rutile SnO2, -3.6% (100) biaxial strain by r2SCAN+SOC -> volume per atom 11.7 Å³/atom [measured: unstrained SnO2 (P42/mnm): volume = 11.92 Å³/atom (diffraction)]
hexagonal YCu5(10-10)/α-BiTaO4(100) stack by r2SCAN+rVV10 (remark: this method failed a lab check: work of separation) -> interface separation energy 2.60 J/m2